Calculated properties

r²SCAN run on SrBr2·H2O (Pnma, no. 62) finished: vibrational Helmholtz energy A_vib at 50 K = 121 meV per atom, vibrational Helmholtz energy A_vib at 100 K = 116 meV per atom, vibrational Helmholtz energy A_vib at 200 K = 97 meV per atom, vibrational Helmholtz energy A_vib at 298 K = 70 meV per atom, vibrational Helmholtz energy A_vib at 600 K = -49 meV per atom, vibrational Helmholtz energy A_vib at 1000 K = -256 meV per atom
HSE06+D3 run on C22H12S4 (P-1), at 2 GPa finished: cell parameter a = 5.745 Å, cell parameter along the b axis = 7.482 Å, c-axis length = 17.83 Å, calculated density = 1.776 g/cc, nearest-neighbor distance averaged over all atoms = 1.228 Å, distance from sulfur to the closest atom in its first coordination shell = 1.725 Å; vs measured: C22H12S4 (P-1): a = 5.929, b = 7.85, c = 18.07 Å (single crystal, 93.2 K, single-crystal X-ray diffraction, on the paper's own axes)
r2SCAN+rVV10 run on half-Heusler LiZnN(110) on top of cubic KMgF3(110) finished: W_sep = 0.770 J m-2, shortest film–substrate distance = 1.89 Å, interface dipole barrier = 0.924 eV
r²SCAN run on CaSe2O5 (Pbcn, no. 60), temperature: 300 K finished: median group velocity of heat-carrying phonons = 1.7 km/s, median heat-carrier lifetime = 2.1 ps
r²SCAN run on La11Ag9Au4 (Cmmm, no. 65) finished: La 5d PDOS per atom integrated over occupied states = 2.3, occupied La 5d band centre relative to EF = -1.93 eV, La 4f PDOS per atom integrated over occupied states = 0.2, occupied La 4f band centre relative to EF = -1.88 eV, Ag 4d PDOS per atom integrated over occupied states = 9.7, occupied Ag 4d band centre relative to EF = -4.88 eV
HSE06 with spin–orbit coupling run on MgMoO4 (Cmcm, no. 63), conduction-band electrons (remark: The electrons are so heavy that they may hop rather than move in bands, which the calculation assumes) finished: thermopower at 600 K for a doping level of 1e+18 cm⁻³ = -870 uV/K, thermopower at 600 K for a doping level of 1e+19 cm⁻³ = -671 uV/K, thermopower at 600 K for a doping level of 1e+20 cm⁻³ = -473 uV/K, thermopower at 600 K for a doping level of 1e+21 cm⁻³ = -273 uV/K
r²SCAN run on RhPd2In3 (P4/mmm) finished: bulk modulus (K) = 144 GPa
r²SCAN run on Rb2(H3PO4)(SeO4) (Pc) finished: cV(298 K) = 0.554 J/(g K)
LAK run on NbWIr6 (P-6m2, no. 187) finished: volume = 15.0 Å³ per atom
r²SCAN run on Na8Cu5O10 (Cm) finished: single-axis rms displacement u_rms (Na, 298 K) = 0.133 Å, single-axis rms displacement u_rms (Cu, 298 K) = 0.091 Å, single-axis rms displacement u_rms (O, 298 K) = 0.109 Å
r2SCAN with spin–orbit coupling run on SnW2O8 (P2/c), electrons finished: maximum S²σ/τ at 300 K for abs(S) ≥ 100 μV/K = 4.2 ×10¹⁰ W/(m K² s)
r2SCAN with spin–orbit coupling run on Ni5Cu (P-6m2, no. 187) finished: MAE density = -1.32 MJ/m³, magnetocrystalline anisotropy (MCA) = -0.11 meV per magnetic atom
r2SCAN+rVV10 run on C4H4MnN8O2 (P21/c) finished: Bader partial charge averaged over Mn sites = 1.60 e, Bader partial charge averaged over C sites = 0.50 e, Bader partial charge averaged over O sites = -0.67 e, Bader partial charge averaged over N sites = -0.38 e, Bader partial charge averaged over H sites = 0.19 e
r2SCAN+U run on LaBiMn2O6 (Pmc21) finished: Bi 6p PDOS per atom integrated over occupied states = 1.3, Bi 6p-band center vs. VBM (occupied states) = -4.86 eV, Mn 3d PDOS per atom integrated over occupied states = 4.9, Mn 3d-band center vs. VBM (occupied states) = -4.16 eV, O 2p PDOS per atom integrated over occupied states = 5.0, O 2p-band center vs. VBM (occupied states) = -3.69 eV
at 0 K, r2SCAN+rVV10 run on N2S3O (Cc, no. 9) finished: maximum clamped Pockels coefficient r^S = 9.36 pm/V, maximum n³r (clamped) = 48.3 pm/V, clamped (n³r/ε)_max with ε along the field = 13.25 pm/V
r²SCAN run on Sc8PSe4S3 (R-3m, no. 166) finished: K0 = 94 GPa
MACE-MPA-0 (machine-learned potential) run on TaMoN2 (Pmma) finished: enthalpy of formation = -0.69 eV per atom
r2SCAN+U run on Mn2GeO5 (C2/c, no. 15) finished: magnetization M = 0.00 μB/atom
r²SCAN run on Pt7GaGe2Bi2 (I4/mmm, no. 139) finished: plasma energy ħω_p = 4.56 eV, √⟨v_F²⟩ = 5.58 ×10⁵ m/s, ρλ = 14.9 ×10⁻¹⁶ Ω m², ωp,min = 2.92 eV, Drude plasma energy (maximum over directions) = 5.18 eV, resistivity scaling figure of merit ρλ for the best axis = 11.9 ×10⁻¹⁶ Ω m²
r2SCAN+rVV10 run on OsPt2Sb2As2Te2 (Pbca, no. 61) finished: volume = 21.0 Å³ per atom
r²SCAN run on GdFe2Si2 (I4/mmm, no. 139), (001) face, terminated by half a layer of Gd over Si finished: directionally averaged tensile surface stress = 1.8 N/m
r2SCAN+U run on KAg2FeV2O8 (P-3) finished: elastic shear modulus = 31.3 GPa, elastic modulus (E) = 84.2 GPa, transverse contraction ratio = 0.35, calculated density = 4.75 g/cc, bulk modulus (K) = 85.4 GPa, universal elastic anisotropy index = 0.69
r²SCAN run on Y2PtAg (P21/m, no. 11) finished: D(EF) = 0.59 per eV per atom
r2SCAN+rVV10 run on Re2O5(SO4)2 (Pbcm, no. 57) finished: energy above hull (E_hull) = 0.0 meV per atom, cohesion energy = 4.96 eV per atom, calculated density = 5.02 g/cc, energy of formation including the spin-orbit interaction = -1.466 eV per atom